Simulation summary

Q: What does r²SCAN give for AlSiP (space group P3m1) (at a temperature of 300 K)?
A: The lattice thermal conductivity is 93 W/(m K), the isotopically pure lattice thermal conductivity is 94 W/(m K), the lattice thermal conductivity in 100 nm grains is 32 W/(m K), the lattice thermal diffusivity is 57 mm²/s, the isochoric heat capacity is 1.64 MJ/(m³ K) and the heat capacity weighted anharmonic linewidth percent of frequency is 0.29.

Task: estimate the r2SCAN+rVV10 result for C10H15Br2Cl3O (space group P21).
Answer: energy above hull 138 meV/atom, cohesive energy 4.15 eV/atom and density 1.94 g/cm³

Q: What does r²SCAN give for GeSiO4 (space group I-4)?
A: The static dielectric constant is 4.3.

Q: What does r2SCAN+rVV10 give for Pt(NO3)2 (space group P21/c)?
A: The rms displacement at 298 K (O, a) is 0.127 Å, the rms displacement at 298 K (O, b) is 0.128 Å and the rms displacement at 298 K (O, c) is 0.111 Å.

Task: estimate the the RPA on the volume (on r2SCAN's orbitals) result for YRh5 (space group P6/mmm).
Answer: volume by the RPA 16.68 Å³ per atom
In experiments on it, the volume is 16.38 Å³/atom (diffraction).

Q: What does r2SCAN+rVV10 give for SrCdIn2Cl6 (space group P4mm)?
A: The electron mass (in the ab plane) is 0.61 m_e and the electron mass (along c) is 0.56 m_e.

Task: estimate the PET-OMat-S (machine-learned potential) result for WZr3Si3Ge (space group Pm).
Answer: shear modulus (Hill average) 79.07 GPa, Young's modulus (Hill average) 200.1 GPa, Poisson's ratio (Hill average) 0.265, longitudinal speed of sound in a polycrystal 5.763 km/s, transverse speed of sound in a polycrystal 3.257 km/s and elastic Debye temperature 418.5 K

Task: estimate the r²SCAN result for CaZnGe2 (space group P21/m).
Answer: colour CIELAB (L*) 74, colour CIELAB (a*) 1, colour CIELAB (b*) -1 and colour CIELAB (C*) 2